Calculated properties

β-bismuth triborate [P21/c, no. 14] / DFT (r2SCAN) / pressure derivative of the band gap 43.9 meV/GPa / calculated band-gap deformation potential dE_g/d ln V -4.20 eV / calculated V(∂Eg^dir/∂V) -5.30 eV / bulk modulus 95.6 GPa; vs experiment: BiB3O6 (C2): bulk modulus 38 GPa (high-pressure powder XRD)
Rb4La3AcTe8 [R-3m] / r2SCAN+rVV10 / nearest-neighbour La–Te distance 3.25 Å / nearest-neighbour Ac–Te distance 3.32 Å / nearest-neighbour Rb–Te distance 3.62 Å
Cu3NiCr8Se16 [R3m] / DFT (r2SCAN) / nickel site moment -1.16 Bohr magnetons
Hf3Ru2Au [P4/mmm] / DFT (r2SCAN) / η of the EFG at Ru 0.00
Sr2Hf3O8 [C2/m], self-trapped hole / DFT (r2SCAN) / self-trapping energy 0.79 eV / level energy relative to the VBM (E − E_VBM) 2.23 eV / lattice distortion energy 1.44 eV
Zr6CON [P42nm, no. 102] / DFT (r2SCAN) / average net Bader charge per Zr atom 0.99 e / average net Bader charge per C atom -2.40 e / average net Bader charge per O atom -1.52 e / average net Bader charge per N atom -2.01 e
Ni5Rh2Zn [Fmmm, no. 69] / DFT (r2SCAN) / rigidity modulus 94.1 GPa / Young's modulus (Y) 246 GPa / Poisson's ratio (μ) 0.31 / ρ 9.95 g/cm³ / bulk modulus 210 GPa / universal anisotropic index 0.90
ZrNb2V9 [R-3m, no. 166] / DFT (r2SCAN) / average net Bader charge per Zr atom 1.46 e / average net Bader charge per Nb atom 0.35 e / average net Bader charge per V atom -0.24 e
CrF2 [P21/c] / r2SCAN+U / energy above the ground-state hull 14 meV atom⁻¹ / ρ 3.81 g/cm³; vs experiment: density 3.79 g/cm³ (298 K)
CdZn3Se4 [P-43m], Zn vacancy / r2SCAN with HSE06 band edges / unpaired electron number in the q = +2 state 0.00 / unpaired electron number in the q = -1 state 1 / unpaired electron number in the q = -2 state 0.00
chalcopyrite-type zinc silicon phosphide, As at the Si position, in the growth limit that most favours this defect / r2SCAN with HSE06 band edges / energy of formation for net charge +1 with the electron chemical potential at the VBM 0.05 eV / energy of formation for net charge 0 with the electron chemical potential at the VBM 1.50 eV / energy of formation for net charge -1 with the electron chemical potential at the VBM 3.38 eV
ZrPt2In7 [I4/mmm, no. 139] / DFT (r2SCAN) / ρλ figure of merit along the worst transport axis 37.4 ×10⁻¹⁶ Ω m²
wurtzite zinc selenide [P63mc, no. 186], at 2 GPa / DFT-PBEsol / average volume per atom 21.8 Å^3/atom; vs experiment: ZnSe (P63mc) at ambient pressure: volume 22.39 Å³/atom (diffraction)
orthorhombic palladium disulfide [Pbca, no. 61] / QSGW / calculated E_gap 1.03 eV; vs experiment: band gap 0.7 eV
Fr3OsH7 [Fmm2, no. 42] / DFT (r2SCAN) / effective mass of holes in the b direction 7.6 m_0 / a-axis hole effective mass 11 m_0 / effective hole mass along the crystallographic c axis 12 m_0
YBS3O12 [C2/c, no. 15], Cl at the O position, site (0.15, 0.15, 0.32), multiplicity 8, Wyckoff letter f / hybrid DFT (HSE06) / (+/−) thermodynamic transition level above the valence band edge 3.50 eV / (+/−) thermodynamic transition level below the conduction band edge 4.06 eV
VTe2 [R3m], at 1 GPa / rev-vdW-DF2 / (V − V0)/V0 -2.534 %
Hf6PtAs2 [P-62m, no. 189] / DFT (r2SCAN) / ε1 at 633 nm 0.51 / dielectric loss factor ε″ at 633 nm wavelength 27
BaAg2IrBr8 [P-1, no. 2] / r2SCAN+rVV10 / ⟨V_Bader⟩(Ag) 20.2 Å³ / ⟨V_Bader⟩(Ba) 27.7 Å³ / ⟨V_Bader⟩(Ir) 16.0 Å³ / ⟨V_Bader⟩(Br) 31.9 Å³
Sc2GeSe4 [Fd-3m, no. 227], hole-type charge carriers / HSE06 with spin–orbit coupling / maximum PF/τ at 300 K 31 ×10¹⁰ W/(m K² s) / maximum PF/τ at 600 K 67 ×10¹⁰ W/(m K² s) / maximum PF/τ at 900 K 92 ×10¹⁰ W/(m K² s)
Ag3In2Sn [Cmcm, no. 63] / DFT (r2SCAN) / ⟨V_Bader⟩(Ag) 21.0 Å³ / ⟨V_Bader⟩(In) 22.0 Å³ / ⟨V_Bader⟩(Sn) 24.5 Å³
Y3ZnN (2 1 0) [Pm-3m, no. 221], Y2N-terminated, with YZn beneath and, on the other side, YZn-terminated, with Y2N beneath / DFT (r2SCAN) / averaged surface energy E_surf 1.35 J/m² / mean tensile surface stress averaged over in-plane directions 1.1 N/m
Tl2SrBe2F8 [C2, no. 5] / r2SCAN+rVV10 / average net Bader charge per Tl atom 0.89 e / average net Bader charge per Sr atom 1.75 e / average net Bader charge per Be atom 1.78 e / average net Bader charge per F atom -0.88 e
InBP2 [R3m, no. 160] / DFT-PBEsol / electronic DOS in a window of about ±0.2 eV centered on the Fermi energy 0.102 states/eV per atom / GH 42.71 GPa / VRH-averaged elastic modulus E 110.0 GPa / elastic stiffness coefficient c11 119.8 GPa / elastic stiffness coefficient c12 48.12 GPa / elastic stiffness coefficient c13 60.64 GPa
NiSc4N4H [I4/mmm] / r2SCAN, with independent particles / thin-film extinction coefficient (k) at λ = 193 nm 1.47 / film RI at 193 nm 2.46
tetragonal BaO2 (001)/hexagonal PbI2 (0001) / r2SCAN+rVV10 / separation work 0.272 J/m² / d_min (film–substrate) 3.42 Å / interface dipole potential step ΔV -0.110 eV
LaMg3Pt2 [Immm, no. 71] / DFT (r2SCAN) / density of states at the Fermi level 0.40 per eV per atom
PtGa2I6Cl2 [C2/m, no. 12] / r2SCAN+rVV10 / ⟨V_Bader⟩(Pt) 23.4 Å³ / ⟨V_Bader⟩(Ga) 14.2 Å³ / ⟨V_Bader⟩(I) 44.5 Å³ / ⟨V_Bader⟩(Cl) 35.6 Å³
Ta2NbV2N5 [P3m1, no. 156] / PET-OMAD-S (machine-learned potential) / elastic stiffness coefficient c44 199.0 GPa / Hill-averaged Poisson ratio 0.222 / polycrystalline longitudinal elastic wave velocity vl 7.484 km/s / polycrystalline shear wave velocity 4.476 km/s / elastic-constant Debye temperature TD 688.8 K
La2PtCu3 [Pmm2, no. 25] / r2SCAN+rVV10 / average volume per atom 20.8 Å^3/atom
W5Ta4 [C2/m, no. 12], same cell size and shape as W5Mo4 / hybrid DFT (HSE06) / calculated E_gap 0.00 eV
K2PbP4O12 [I-4] / DFT (r2SCAN) / centre of the most intense infrared absorption band 954 cm⁻¹ / intensity of the strongest IR band 3764 km/mol / total integrated IR intensity 12483 km/mol / frequency of the highest polar LO mode 1314 cm⁻¹